Computed values

Compound & Space group & System & Theory & Remark & Result & experiment \\
\hline
chromium aluminum carbide (0001)/barium hexafluorostannate (11-20) interface & - & - & r2SCAN+rVV10 & - & shortest film–substrate distance 1.71 Å; interfacial dipole shift -0.46 eV & - \\
brownmillerite Sr2In2O5 & - & La_Sr & hybrid DFT (HSE06) & - & charge-state transition level (0/+1) referenced to the VBM 2.28 eV; charge-state transition level (0/+1) under the CBM 0.03 eV & - \\
orthorhombic disilver trioxide & Fdd2 & -3% biaxial strain in the (100) plane & MACE-MPA-0 (machine-learned potential) & - & lowest optical phonon frequency at Γ (imaginary shown as negative) 77.26 cm-1 & - \\
tetragonal MnAu3 & P4/mmm & - & DFT (r2SCAN) & - & ε_2^inter(0.5 eV) 83; ε_2^inter(0.75 eV) 38; ε_2^inter(1 eV) 36; ε_2^inter(1.25 eV) 31; ε_2^inter(1.5 eV) 19; ε_2^inter(2 eV) 13 & - \\
Zr2Ir3Pt3 & Pmmm & - & DFT (r2SCAN) & - & elastic modulus c44 176 GPa; elastic modulus c55 169 GPa; elastic modulus c66 176 GPa & - \\
CaMg(AsO4)F & C2/c & Li on Mg's site & hybrid DFT (HSE06) & further charges may be stable & charge-state transition level (-1/0) referenced to the VBM 0.91 eV; charge-state transition level (-1/0) under the CBM 5.40 eV & - \\
KLi2CeCl6 & R3 & - & r2SCAN+U & - & electron effective mass m_n* (density of states) 41 m_0; N_C (300 K) 6.6e+21 per cm³; ΔE to next CB (same spin) 0.00 eV; absolute energy difference between the majority- and minority-spin conduction band edges 0.84 eV; m*_DOS,h 27 m_0; VB effective density of states at 300 K 3.5e+21 per cm³ & - \\
tantalum(IV) sulfide & - & 2D form, -2.4% uniaxial strain in its plane, at right angles to a shortest lattice vector & WC & - & work function φ 6.02 eV & - \\
Sr3GeP4 & Pnma & - & r2SCAN+rVV10 & - & d_NN(Ge–P) 2.26 Å; first-neighbor distance r(P–P) 2.26 Å; d_NN(Sr–P) 2.95 Å & - \\
cubic TiCoNiSi & F-43m & - & DFT (r2SCAN) & - & d_NN(Co–Si) 2.49 Å; d_NN(Ti–Co) 2.49 Å; d_NN(Ti–Ni) 2.49 Å & - \\
CeAgBr6 & P-1 & - & r2SCAN+rVV10 & - & [01−1] hole mass 0.45 m_0; hole effective mass at 11° from [111] 3.2 m_0; hole effective mass at 17° from [1−10] 13 m_0 & - \\
aluminium arsenide & - & - & DFT (r2SCAN) & - & rms vibrational amplitude of aluminum along a single axis at T = 298 K 0.089 Å; rms vibrational amplitude of arsenic along a single axis at T = 298 K 0.083 Å & - \\
Hf23.1Si14.1O39.6N23.2 glass & - & - & r2SCAN+rVV10 & a learned potential made the glass & harmonic vibrational heat capacity per unit mass at 500 K 0.386 J/g·K; harmonic vibrational heat capacity per unit mass at 600 K 0.404 J/g·K & - \\
tetragonal GaSn2Bi & P4/mmm & - & r2SCAN+rVV10 & - & principal EFG component V_zz at the Bi site 10.9 ×10²¹ V/m²; EFG asymmetry parameter η at the Bi site 0.00; magnitude of C_Q(Bi) 111 MHz; highest ν_NQR(Bi) 18.6 MHz & - \\
tetragonal Ca3YSn12 & P4/mmm & - & DFT (r2SCAN) & - & average Bader volume per Ca atom 14.4 Å³; average Bader volume per Y atom 17.3 Å³; average Bader volume per Sn atom 30.2 Å³ & - \\
orthorhombic BaLa2O4 & Cmcm & +1.5% uniaxial strain along [100] & DFT (r2SCAN) & - & largest La–ligand distance in the first coordination shell 2.577 Å; ⟨ε_⊥⟩ -0.362 % & - \\
cubic LaGaF6 & Fm-3m & conduction electrons & HSE06+SOC & - & thermopower S with 1e+18 carriers/cm³ at 900 K -581 μV K⁻¹; thermopower S with 1e+19 carriers/cm³ at 900 K -384 μV K⁻¹; thermopower S with 1e+20 carriers/cm³ at 900 K -194 μV K⁻¹ & - \\
LaIr5Al2 & I4/mmm & - & SG4 & - & formation energy from the elements -0.49 eV per atom & - \\
orthorhombic Ti2NbAl3 & Cmmm & - & DFT (r2SCAN) & - & formation energy from the elements -0.44 eV per atom & - \\
CuPtAsS2 & Cmc21 & - & DFT (r2SCAN) & - & average QTAIM charge of Cu 0.57 e; average QTAIM charge of Pt 0.05 e; average QTAIM charge of As 0.54 e; average QTAIM charge of S -0.58 e & - \\
orthorhombic KSeF5 & Pnma & - & DFT (r2SCAN) & - & formation energy from the elements -2.25 eV per atom & - \\
hexagonal Ca2MgAg3(10-10) surface & P63/mmc & - & DFT (r2SCAN) & - & adsorption energy of H2O calculated with the r²SCAN functional -0.99 eV; adsorption energy of NH3 calculated with the r²SCAN functional -0.89 eV; ΔE_ad(H2O) − ΔE_ad(NH3) from DFT with r²SCAN -0.097 eV & - \\
monoclinic ClBr & P21/c & - & rVV10 & without LO-TO splitting & highest optical phonon frequency at Γ 332 cm-1 & - \\
La2P3N7 & C2/c & at 600 K & DFT (r2SCAN) & - & phonon thermal conductivity in the a direction inside one 100 nm grain 6.0 W/m-K; intragrain lattice thermal conductivity along b for a grain size of 100 nm 3.2 W/m-K; lattice contribution to the thermal conductivity along c within one grain of size 100 nm 6.5 W/m-K & - \\
monoclinic plutonium(IV) chloride & P2/c & - & r2SCAN+rVV10 & - & electron effective mass m_n* (density of states) 8.2 m_0; N_C (300 K) 5.9e+20 per cm³; ΔE to next CB (same spin) 0.00 eV; absolute energy difference between the majority- and minority-spin conduction band edges 1.13 eV; effective mass of holes 5.1 m_0; m*_DOS,h 3.7 m_0 & - \\
NbPdSi & Pnma & (110) surface, 4.9 Å film & hybrid DFT (HSE06) & - & theoretical band gap 0.00 eV & - \\
trigonal ZrTaSTe3 & P3m1 & +3% biaxial strain in the (0001) plane & optB88-vdW & - & average DOS within approximately ±0.2 eV of the Fermi level 0.726 states/eV per atom; energy difference ΔE with respect to the unstrained lattice 14.69 meV atom⁻¹; mean biaxial stress (tension positive) 2.887 GPa & - \\
orthorhombic Mn6CoIr & Amm2 & - & r2SCAN+SOC & - & orbital magnetic moment of cobalt with spins along the a axis 0.050 Bohr magnetons; orbital moment of Co for c-axis magnetisation 0.046 Bohr magnetons & - \\
orthorhombic CoCu14Ga & Amm2 & - & DFT (r2SCAN) & - & average QTAIM charge of Co 0.05 e; average QTAIM charge of Cu -0.02 e; average QTAIM charge of Ga 0.25 e & - \\
2H-tungsten disulphide & P63/mmc & - & hybrid DFT (HSE06) & - & theoretical smallest direct band-gap energy E_g,dir 2.24 eV & smallest direct gap = 1.97 eV (spectroscopic ellipsometry) \\
cubic HgLaScCd & F-43m & - & PET-OMat-S (machine-learned potential) & - & longitudinal sound velocity v_l (polycrystalline) 2.992 km s⁻¹; transverse sound velocity v_t of the polycrystalline aggregate 1.246 km s⁻¹; Θ_D (elastic) 140.6 K & - \\
orthorhombic CrFe4 & Fmmm & - & DFT (r2SCAN) & - & ρ 7.92 g/cm3 & - \\